Computed values

formula, symmetry, case, theory, result, expt.
monoclinic tungsten mononitride, Cm, -, HSE06, theoretical band gap with SOC 0.00 eV, -
trigonal Fe2Co5Ni3, P3m1, -, MACE-MPA-0 (machine-learned potential), E_form 0.03 eV/atom, -
orthorhombic Ca2ThS4, Cmmm, -, HSE06, theoretical energy gap 3.34 eV, -
orthorhombic TaPd2, Immm, T/K = 300, r2SCAN, median free path of the heat carriers 15 nm; κ-weighted median phonon speed 2.2 km/s; median lifetime of heat-carrying phonons 7.5 ps, -
B2 AuZn, Pm-3m, -, r2SCAN, compression modulus 137 GPa, "bulk modulus = 131.5 GPa (single crystal, from measured elastic constants)"
monoclinic Mo4Rh8Co3Ni, Cm, -, r2SCAN, E_form -0.15 eV/atom, -
orthorhombic Sr3Co2O5Cl2, Imm2, -, r2SCAN+U, compression modulus 71 GPa, -
Sr2Mn3(HPO4)2(PO4)2, P21/c, "(100) surface, ending in O over Sr", r2SCAN+U, energy separation of unfilled surface states below the conduction-band bottom 0.16 eV; mean in-plane tensile surface stress 1.4 N/m, -
Mg2OSe, Pmmn, "interstitial Mg, in the growth that favours it most", r2SCAN with HSE06 band edges, E_form (E_F at midgap) 2.46 eV, -
monoclinic Sr6NiRu2O12, C2/m, -, r2SCAN+U, √⟨u²⟩ per Cartesian component for Sr at 0 K 0.040 Å; √⟨u²⟩ per Cartesian component for Ni at 0 K 0.037 Å; √⟨u²⟩ per Cartesian component for Ru at 0 K 0.029 Å; √⟨u²⟩ per Cartesian component for O at 0 K 0.060 Å, -
monoclinic RbNaZn2Br6, C2/c, -, r2SCAN+rVV10, E_hull 58 meV/atom; cohesive energy per atom 2.75 eV/atom; crystal density 3.43 g/cm³, -
pretulite (scandium(III) phosphate), -, -, r2SCAN with independent particles and HSE06's gap, Abbe coefficient 56.5; difference in optical absorption threshold between polarizations 0.03 eV; independent-particle electronic dielectric constant 3.26; theoretical maximum solar cell efficiency for a film 500 nm thick 0.0 %; abs. coeff. (589 nm) 0.00 per μm, -
monoclinic Ac2Fe2Ge2N, C2/m, -, r2SCAN, mean Bader charge on actinium atoms 1.71 e; mean Bader charge on iron atoms 0.38 e; mean Bader charge on germanium atoms -1.27 e; mean Bader charge on nitrogen atoms -1.64 e, -
tetragonal BaGaBi2, P4/mmm, -, r2SCAN+rVV10, Ba 5d PDOS at E_F (states/eV/Ba atom) 0.27; Ga 4s PDOS at E_F (states/eV/Ga atom) 0.046; Ga 4p PDOS at E_F (states/eV/Ga atom) 0.28; Bi 6s PDOS at E_F (states/eV/Bi atom) 0.031; Bi 6p PDOS at E_F (states/eV/Bi atom) 0.44, -
tetragonal NiRh4ZnGa2, P4/mmm, -, r2SCAN, "number of electrons in occupied 4s states per Ga atom 1.2; gallium 4s band centre (filled states only, Fermi level at zero) -7.47 eV; number of electrons in occupied 4p states per Ga atom 2.3; gallium 4p band centre (filled states only, Fermi level at zero) -4.08 eV", -
tetragonal NaLi3SiO4, I41/a, -, r2SCAN, Na-site V_zz -0.73 ×10²¹ V/m²; Na quadrupolar asymmetry parameter η_Q 0.97; modulus of the sodium nuclear quadrupole coupling e²Qq/h 1.83 MHz; max. NQR freq. (Na) 1.05 MHz; Si-site V_zz 0.87 ×10²¹ V/m²; Si quadrupolar asymmetry parameter η_Q 0.80, -